HSE06 gives BLi₂NaO₈P₂ (P1̄) a clamped-ion dielectric permittivity ε(∞) of 2.38, an optical index n of 1.54, an optical anisotropy Δn of 0.035, a R (below Eg) of 0.046 and an electronic part of the polarisability (αel) of 11.1 Å³ per formula unit.
HSE06+D3 gives X2-O₅SiY₂ (C2/c) a clamped-ion dielectric permittivity ε(∞) of 3.18. In experiments on it, the electronic permittivity is 3.16 (greatest principal value, infrared generalized ellipsometry).
r2SCAN predicts that Sr2IrTaO6 (C2/m) has a clamped-ion dielectric permittivity ε(∞) of 5.72, an ionic permittivity of 13.6, an optical index n of 2.39, an optical anisotropy Δn of 0.015, a R (below Eg) of 0.168 and an electronic part of the polarisability (αel) of 18.4 Å³ per formula unit.
r2SCAN gives SrAgBiF6 (P42nm) (remark: has imaginary modes) a clamped-ion dielectric permittivity ε(∞) of 2.49, an optical index n of 1.58, an optical anisotropy Δn of 0.053, a R (below Eg) of 0.050, an electronic part of the polarisability (αel) of 13.2 Å³ per formula unit and a maximum polar-mode LO frequency ωLO of 458 cm^-1.